Formation energy: theory against experiment

CrB-type ZrAl (Cmcm)
- expt.: -106 kJ/mol, or -0.5493 eV/atom (formation enthalpy, Knudsen effusion)
- calculated, optB86b-vdW: -0.471 eV/atom
- calculated, r²SCAN: -0.52 eV/atom
- calculated, PBEsol: -0.468 eV/atom
- calculated, PBE: -0.484 eV/atom
- calculated, r2SCAN+rVV10: -0.517 eV/atom
- calculated, LDA: -0.462 eV/atom
- calculated, PET-OMat-S (machine-learned potential): -0.468 eV/atom

marcasite-type RuSb2 (Pnnm)
- expt.: -50.39 kJ/mol, or -0.1741 eV/atom (formation enthalpy, powder, high-temperature direct synthesis calorimetry)
- calculated, vdW-DF2: -0.053 eV/atom
- calculated, HSE06: -0.439 eV/atom
- calculated, the RPA on formation and cohesion (on PBEsol's orbitals): -0.32 eV/atom
- calculated, PBE: -0.225 eV/atom
- calculated, BLYP: -0.093 eV/atom
- calculated, PET-OMAD-S (machine-learned potential): -0.253 eV/atom
- calculated, LDA: -0.257 eV/atom
- calculated, r²SCAN: -0.286 eV/atom

Ba2Pb (Pnma)
- expt.: -201 kJ/mol, or -0.694 eV/atom (formation enthalpy)
- calculated, PBE: -0.558 eV/atom
- calculated, r²SCAN: -0.745 eV/atom
- calculated, HSE06: -0.676 eV/atom
- calculated, r2SCAN+rVV10: -0.747 eV/atom
- calculated, PET-OMAD-S (machine-learned potential): -0.576 eV/atom

pentlandite Co9S8
- expt.: -192 kcal/mol, or -0.49 eV/atom (formation enthalpy, 298 K)
- expt.: -820 kJ/mol, or -0.5 eV/atom (formation enthalpy)
- expt.: -197 kcal/mol, or -0.5025 eV/atom (formation enthalpy, 298 K)
- calculated, r2SCAN+rVV10: -0.449 eV/atom
- calculated, r²SCAN: -0.43 eV/atom
- calculated, PBE: -0.483 eV/atom

PoO2 (Fm-3m)
- expt.: -60 kcal/mol, or -0.867 eV/atom (formation enthalpy, 298 K)
- expt.: -252 kJ/mol, or -0.871 eV/atom (formation enthalpy, cubic, 298.15 K)
- calculated, HSE06: -0.82 eV/atom
- calculated, r2SCAN0: -0.871 eV/atom
- calculated, B3LYP: -0.863 eV/atom
- calculated, r2SCAN+rVV10: -1.104 eV/atom
- calculated, PBE0: -0.847 eV/atom
- calculated, r²SCAN: -1.017 eV/atom
- calculated, r2SCAN+D4: -1.088 eV/atom
- calculated, r2SCAN+U: -1.116 eV/atom

SrSeO4 (P21/c)
- expt.: -1143 kJ/mol, or -1.974 eV/atom (formation enthalpy, 298 K)
- expt.: -1152.7 kJ/mol, or -1.9912 eV/atom (formation enthalpy, single crystal, 298.15 K, derived via ionic enthalpies, possible systematic error, solution calorimetry and solubility)
- calculated, vdW-DF-cx: -1.769 eV/atom
- calculated, B3LYP: -1.768 eV/atom
- calculated, revPBE+D3: -1.695 eV/atom
- calculated, PBEsol: -1.765 eV/atom
- calculated, r2SCAN0: -1.86 eV/atom
- calculated, r²SCAN: -1.856 eV/atom
- calculated, LDA: -1.99 eV/atom
- calculated, PBE: -1.684 eV/atom

cubic Sc2O3 (Ia-3)
- expt.: -1910.6 kJ/mol, or -3.9604 eV/atom (formation enthalpy)
- calculated, r2SCAN+D4: -3.921 eV/atom
- calculated, MACE-MPA-0 (machine-learned potential): -3.712 eV/atom
- calculated, r²SCAN: -3.857 eV/atom
- calculated, MS2: -3.692 eV/atom
- calculated, optB86b-vdW: -3.77 eV/atom
- calculated, PBE0: -3.751 eV/atom
- calculated, LDA: -3.931 eV/atom
- calculated, HSE06: -3.736 eV/atom

PbO (Pbcm)
- expt.: -217 kJ/mol, or -1.12 eV/atom (formation enthalpy, yellow, 298 K)
- expt.: -217.3 kJ/mol, or -1.126 eV/atom (formation enthalpy, massicot (yellow), 298.15 K)
- calculated, HSE06: -1.032 eV/atom
- calculated, PBE: -1.078 eV/atom